Crystal & Space group & System & measured & Method & Remark & Result \\
\hline
Fr3OI & P63/mmc & - & - & DFT (PBEsol) & doubtful & direction-averaged hole mass mh (harmonic mean) 1.673 m_e \\
HfZrV2Ge2 & I4mm & - & - & HISS & - & min. optical phonon freq. at Γ (imag. as negative) 117.9 1/cm \\
AlTiPt6 & P4/mmm & - & - & SevenNet-0 (machine-learned potential) & - & isotropic shear modulus μ (Hill approximation) 50.83 GPa; aggregate Young's modulus Y (VRH) 141.4 GPa; elastic stiffness constant C11 275.6 GPa; elastic stiffness constant C12 186.0 GPa; elastic stiffness constant C13 183.4 GPa; elastic stiffness constant C33 281.7 GPa \\
Rb2CoPdO4 & Amm2 & - & - & r2SCAN+U & - & electron effective mass mn* (density of states) 19 m_e; conduction band effective density of states Nc at room temperature 2.1e+21 per cm³; energy separation to the next conduction band of the same spin 0.04 eV; hole effective mass 6.6 m_e; m*_DOS,h 18 m_e; hole effective density of states (Nv) at room temperature 2e+21 per cm³ \\
LiBa2GaP2H2 & P-4m2 & - & - & DFT (r2SCAN) & - & crystallographic density Dx 4.25 g cm⁻³; decomposition energy (negative if stable) -6 meV/atom; cohesive energy per atom 3.35 eV/atom \\
Zn4In2Ga5 & C2/m & - & - & DFT (r2SCAN) & - & first-neighbor distance r(Zn–Ga) 2.56 Å; first-neighbor distance r(In–Ga) 2.85 Å \\
Ti2MnCu & Fm-3m & double counting: fixed, bands: pbesol, kelvin: 600 & - & PBEsol+DMFT at 600 K with a fixed double counting & - & proportion of states on the magnetic ions at the poorer edge of the DMFT band gap, defined as 0 if the gap is absent or set by a broad band 0.00 %; average long-lived magnetic moment of the Mn atoms from DMFT 0.17 μB \\
LuOBr & - & 2D slab & - & rVV10 & - & VBM depth below vacuum 7.17 eV \\
Ca2SiSe4 & Pnma & - & - & AMSET without the carriers' screening of phonons (r2SCAN's bands fitted to HSE06's, with spin-orbit coupling) & - & fraction of hole scattering due to polar phonons in the pure crystal at 600 K 96 %; AMSET peak σS² along the most favorable axis divided by σS² along the least favorable axis at equal p-type doping and 600 K 4.2; maximum p-type power factor along the best axis at 600 K from AMSET 4.7 μW/(cm K²); AMSET electrical conductivity at 600 K for a hole concentration of 10¹⁹ cm⁻³ 3 S/cm; hole mobility at p = 10¹⁹ cm⁻³ and 600 K (AMSET) 2 cm²/(V s) \\
CaNi5As2 & Immm & - & - & DFT (r2SCAN) & metallic, and in good metals electrons carry most of the heat & K/G 2.33; longitudinal acoustic velocity 5.44 km/s; S-wave velocity VS 2.84 km/s; Debye velocity 3.18 km/s; Debye temperature TD 393 K; lower limit of lattice thermal conductivity 1.1 W/m·K \\
BaAuSeF & Cmme & electrons & - & HSE06 with spin–orbit coupling & - & absolute Seebeck coefficient S(T = 300 K) at doping level N = 1e+18 cm⁻³ -440 μV/K; absolute Seebeck coefficient S(T = 300 K) at doping level N = 1e+19 cm⁻³ -247 μV/K; absolute Seebeck coefficient S(T = 300 K) at doping level N = 1e+20 cm⁻³ -98 μV/K; absolute Seebeck coefficient S(T = 300 K) at doping level N = 1e+21 cm⁻³ -30 μV/K \\
TaRu3Ga2 & P4/mmm & - & - & DFT (r2SCAN) & - & DOS(EF) (with SOC) 0.29 per eV per atom \\
La8PdZn2 & C2/m & - & - & DFT (r2SCAN) & - & atomic volume 30.8 Å^3/atom \\
InVO4-III & - & - & volume 13.53 Å³/atom (diffraction) & PET-OMat-S (machine-learned potential) & - & atomic volume 14.4 Å^3/atom \\
GaN & - & Sn-vacancy pair (Sn(Ga)–V(Ga)) & - & DFT (r2SCAN) & - & association energy (Sn(Ga)⁺ + V(Ga)⁰ → (Sn(Ga)-V(Ga))⁺, positive if bound) 0.21 eV; association energy (Sn(Ga)⁺ + V(Ga)⁻ → (Sn(Ga)-V(Ga))⁰, positive if bound) 0.82 eV; association energy (Sn(Ga)⁺ + V(Ga)²⁻ → (Sn(Ga)-V(Ga))⁻, positive if bound) 1.16 eV; association energy (Sn(Ga)⁺ + V(Ga)³⁻ → (Sn(Ga)-V(Ga))²⁻, positive if bound) 1.46 eV \\
Ba2NiCu3Si2 & P3m1 & - & - & DFT (r2SCAN) & - & unscreened Drude plasma energy 4.13 eV; smallest eigenvalue of the unscreened plasma frequency tensor 2.16 eV; lowest plasmon energy 10.99 eV; −ε1/ε2 at 633 nm 0.43; percentage of solar radiation absorbed by an opaque slab 45 %; luminous transmittance T_lum for a 10 nm thin film 45 % \\
K9O2Br3F & P-3m1 & - & - & r2SCAN+rVV10 & - & real relative permittivity (n² − k²) at 633 nm 1.3; ε″(633 nm) 0.08 \\
YAsO3 & R3m & - & - & DFT (r2SCAN) & - & cV(298 K) 0.461 J/(g K) \\
ZrSiO4 & I41/amd & (110) biaxial strain, ε = -1% & unstrained ZrSiO4 (zircon, I41/amd): refractive index 1.96 & HSE06+BSE & - & binding energy of the first direct exciton 0.907 eV; lowest bright exciton energy 5.848 eV; refractive index n at 589 nm with electron-hole interaction 2.033 \\
FrKHfO3 & Cmcm & - & - & DFT (r2SCAN) & - & electron effective mass mn* (density of states) 0.39 m_e; conduction band effective density of states Nc at room temperature 6.2e+18 per cm³; ΔE to next CB 1.42 eV; hole effective mass 2.2 m_e; m*_DOS,h 3.6 m_e; hole effective density of states (Nv) at room temperature 1.7e+20 per cm³ \\
Be2GeSiP4 & I-4 & - & - & PET-OMat-S (machine-learned potential) & - & isotropic shear modulus μ (Hill approximation) 65.31 GPa; aggregate Young's modulus Y (VRH) 156.6 GPa; elastic stiffness constant C11 149.1 GPa; elastic stiffness constant C12 54.46 GPa; elastic stiffness constant C13 54.66 GPa; elastic stiffness constant C33 153.5 GPa \\
KPO2NH & R-3 & - & - & DFT (r2SCAN) & - & vibrational free energy F_vib at T = 50 K 126 meV/atom; vibrational free energy F_vib at T = 100 K 124 meV/atom; vibrational free energy F_vib at T = 200 K 115 meV/atom; vibrational free energy F_vib at T = 298 K 101 meV/atom; vibrational free energy F_vib at T = 600 K 27 meV/atom; vibrational free energy F_vib at T = 1000 K -118 meV/atom \\
WMnPd14 & P4/mmm & neutral Pd monovacancy (V(Pd)) (site 3 of 5), vs. pure elements, 32 atoms/cell & - & hybrid DFT (HSE06) & doubtful: it includes the strain energy of another functional's geometry & energy of formation 1.67 eV \\
non-crystalline Nb2O5-Ta2O5 (molar ratio 54:46) & - & - & - & DFT (r2SCAN) & a learned potential made the glass & εs 21.845 \\
CsZn2ScBr8 & R-3 & - & - & r2SCAN+rVV10 & - & main component Vzz of the EFG tensor at Cs 5.13 ×10²¹ V/m²; EFG asymmetry parameter η at the Cs site 0.00; size of the Cs NMR quadrupolar coupling CQ 0.426 MHz; highest NQR transition frequency for Cs 0.091 MHz; main component Vzz of the EFG tensor at Zn -3.99 ×10²¹ V/m²; EFG asymmetry parameter η at the Zn site 0.00 \\
Rb2Se2O7 & C2/c & neutral Rb monovacancy (V(Rb)), rubidium-rich environment & - & DFT (r2SCAN) & - & unrelaxed E_form 6.66 eV; net moment change 1 μB \\
LiTl2SrI5 & Cmc21 & - & - & r2SCAN+rVV10 & - & first-neighbor distance r(Li–I) 2.67 Å; first-neighbor distance r(Sr–I) 3.23 Å; first-neighbor distance r(Tl–I) 3.44 Å \\
ordered ZnBr0.5Cl1.5 & Pmm2 & - & - & r2SCAN+rVV10 & - & E_hull 4 meV/atom; cohesive energy per atom 2.78 eV/atom; crystallographic density Dx 3.56 g cm⁻³ \\
SrLaCuAlO5 & Pbcm & - & - & r2SCAN+U & - & E_hull 32 meV/atom; crystallographic density Dx 5.52 g cm⁻³ \\
Mg5RhPd6 & Immm & - & - & DFT (r2SCAN) & - & imaginary dielectric function ε2 (interband only) at 0.5 eV 83; imaginary dielectric function ε2 (interband only) at 0.75 eV 46; imaginary dielectric function ε2 (interband only) at 1 eV 45; imaginary dielectric function ε2 (interband only) at 1.25 eV 42; imaginary dielectric function ε2 (interband only) at 1.5 eV 30; imaginary dielectric function ε2 (interband only) at 2 eV 19 \\
Ta8Mn & I4/mmm & (301) face & - & DFT (r2SCAN) & - & specific surface energy 2.50 J m⁻² \\
Ca5Mg3 & P4/mmm & - & - & DFT (r2SCAN) & - & elastic stiffness constant C11 35.3 GPa; elastic stiffness constant C12 15.5 GPa; elastic stiffness constant C13 20.3 GPa; elastic stiffness constant C33 29.2 GPa; elastic stiffness constant C44 24.4 GPa; elastic stiffness constant C66 21.7 GPa \\